NaInOSe (#26) / HSE06 / calculated minimum direct energy gap: 2.79 eV / calculated electronic band gap E$_g$ with SOC included: 2.67 eV
RbVF4 (C2/c) / HSE06 / calculated minimum direct energy gap: 3.52 eV
La$_2$HfO$_5$ (#63) / r2SCAN / calculated minimum direct energy gap: 4.07 eV / calculated electronic band gap E$_g$ with SOC included: 3.98 eV
Ba$_6$Sb$_2$AsN (#14) / HSE06 / calculated minimum direct energy gap: 1.37 eV / calculated electronic band gap E$_g$ with SOC included: 1.35 eV / calculated lowest direct energy gap with spin–orbit effects: 1.35 eV
RbU(PO$_4$)$_2$ (#164) / HSE06 / calculated minimum direct energy gap: 4.03 eV
Na$_2$(NH$_3$)$_2$B$_{12}$H$_{12}$ (#164) / HSE06 / calculated minimum direct energy gap: 6.59 eV / calculated electronic band gap E$_g$ with SOC included: 6.57 eV
CuSi$_2$N$_3$ (#44) / HSE06 / calculated minimum direct energy gap: 3.40 eV
CdI2-type GeS$_2$ / HSE06 / calculated minimum direct energy gap: 2.03 eV / calculated electronic band gap E$_g$ with SOC included: 1.44 eV; vs experiment: GeS2 (phase not stated): band gap 3.4 eV
Li2MgTeSe4 (Imma) / HSE06 / calculated minimum direct energy gap: 1.39 eV / calculated electronic band gap E$_g$ with SOC included: 0.62 eV / calculated lowest direct energy gap with spin–orbit effects: 1.24 eV
SmGdO$_2$Se (#156) / HSE06 (remark: 4f levels left out) / calculated minimum direct energy gap: 3.45 eV
AuInZrO$_5$ (#90), spin-restricted / r2SCAN+rVV10 / calculated minimum direct energy gap: 1.03 eV
NaCuSe$_2$ (#58) / HSE06 / calculated minimum direct energy gap: 1.48 eV / calculated electronic band gap E$_g$ with SOC included: 0.83 eV
Rb$_2$KEuF$_6$ (#14) / HSE06 / calculated minimum direct energy gap: 5.31 eV
calcite-type GaBO$_3$ / GW (G₀W₀@r2SCAN) / calculated minimum direct energy gap: 7.27 eV / quasiparticle weight at the valence band maximum: 0.80 / quasi-particle pole strength at the conduction band bottom: 0.85 / calculated electronic band gap E$_g$ with SOC included: 7.27 eV / calculated lowest direct energy gap with spin–orbit effects: 7.27 eV
Sn$_3$Si$_4$As$_3$P$_4$ (#174) / HSE06 / calculated minimum direct energy gap: 0.65 eV
SrAg$_6$O$_4$ (#52) / HSE06 / calculated minimum direct energy gap: 2.01 eV / calculated electronic band gap E$_g$ with SOC included: 1.95 eV
LuGa(BO$_3$)$_2$ (#148) / r2SCAN / calculated minimum direct energy gap: 5.87 eV
Ba$_6$Te$_5$Se (#12) / HSE06 / calculated minimum direct energy gap: 2.68 eV / calculated electronic band gap E$_g$ with SOC included: 2.06 eV / calculated lowest direct energy gap with spin–orbit effects: 2.44 eV
AgCuO$_2$ (#12) / HSE06 / calculated minimum direct energy gap: 1.20 eV / calculated electronic band gap E$_g$ with SOC included: 0.82 eV / calculated lowest direct energy gap with spin–orbit effects: 1.19 eV
CuMn$_2$AlO$_6$ (#1) / r2SCAN+U / calculated minimum direct energy gap: 0.91 eV
Y4C7 (P21/c) / HSE06 / calculated minimum direct energy gap: 1.24 eV / calculated electronic band gap E$_g$ with SOC included: 1.19 eV / density ρ: 4.62 g cm⁻³ / energy relative to the most stable decomposition products: -34 meV per atom
BiFeO$_3$ (#148) / r2SCAN+U / calculated minimum direct energy gap: 2.43 eV / calculated electronic band gap E$_g$ with SOC included: 2.22 eV
BaYF$_6$ (#2) / HSE06 / calculated minimum direct energy gap: 2.70 eV / calculated electronic band gap E$_g$ with SOC included: 2.70 eV
AgCoF4 (Cmmm) / HSE06 / calculated minimum direct energy gap: 2.23 eV
Ce$_2$AcNpO$_8$ (#47) / HSE06 / calculated minimum direct energy gap: 2.85 eV
YBe$_2$B$_4$O$_8$(BO$_3$) (#33) / HSE06 / calculated minimum direct energy gap: 7.27 eV / calculated electronic band gap E$_g$ with SOC included: 7.25 eV
Ca$_2$FeO$_3$Cl (#129) / r2SCAN+U / calculated minimum direct energy gap: 2.84 eV; vs experiment: band gap 2.19 eV (ellipsometry)
ScSnS$_3$ (#148) / HSE06 / calculated minimum direct energy gap: 1.49 eV
EuAg$_2$SnSe$_4$ (#23) / HSE06 / calculated minimum direct energy gap: 0.51 eV
Ag$_3$GaSiO$_5$ (#15) / r2SCAN / calculated minimum direct energy gap: 0.94 eV
EuO(NO$_3$) (#39) / HSE06 / calculated minimum direct energy gap: 3.05 eV
In$_6$ReO$_{12}$ (#148) / HSE06 / calculated minimum direct energy gap: 1.56 eV